As measured, YbCd6 (I23, Z = 24, diffraction) is found to have a unit-cell volume of 3820 Å³.

As measured, Sb2Au3F18 (P21/c, Z = 2, diffraction) is found to have a unit-cell volume of 666 Å³.

H5C5SN (P21/c, Z = 4, 173 K, diffraction) was studied experimentally, and its unit-cell volume equals 519 Å³.

As measured, NpI4O12 (P42/n, 34 atoms per cell, 193 K, diffraction) is found to have a unit-cell volume of 518 Å³.